Compound  Space group  Case  Method  Result  experiment
Sc₂S₀.₇₅Se₂.₂₅  Fddd, No. 70  randomly mixed alloy  HSE06  theoretical electronic band gap Eg with SOC included 1.43 eV; theoretical minimum direct energy gap 1.57 eV; theoretical bowing constant of the band gap 0.23 eV  -
Al4 Ge1 O8  C2/m, No. 12  -  r2SCAN shifted to the HSE06 gap  refractive index in the long-wavelength limit 1.70; electronic part of the relative permittivity (εel) 2.88; refractive index at 589 nm 1.71; zero-frequency electronic birefringence Δn(0) 0.032; birefringence (λ = 589 nm) 0.032; reciprocal dispersive power 74  -
melilite Sr₂CoSi₂O₇  -  -  r2SCANh  largest atom-resolved magnetic moment 2.50 μB; magnetization 0.00 T; energy gain of the FM state over the most stable alternative spin configuration -4 meV per magnetic atom  ordered moment 2.94 μB (single crystal, for Co, 2.3 K, single-crystal neutron diffraction), saturation moment per atom 0.2917 μB (single crystal, in a saturating field, 2 K, high-field magnetization up to 32 T)
Au1 F6 Mg1  C2/c, No. 15  -  r2SCAN  energy above the convex hull 72 meV per atom; cohesive energy Ec 3.35 eV per atom; volumetric mass density 5.59 g/cm^3; ΔHf (incl. SOC) -2.075 eV per atom  -